Simulation summary

Compound  Space group  expt.  Theory  Bulk modulus [GPa]
zinc-blende AlAs  F-43m  bulk modulus 74 GPa (X-ray diffraction in a diamond anvil cell)  DFT (PBEsol)  72
IrSiGe  Pmn21  -  PET-OMat-S (machine-learned potential)  148
Cr7Ge  Pm-3  -  DFT (r2SCAN)  258
BaP  C2/m  -  r2SCAN+rVV10  40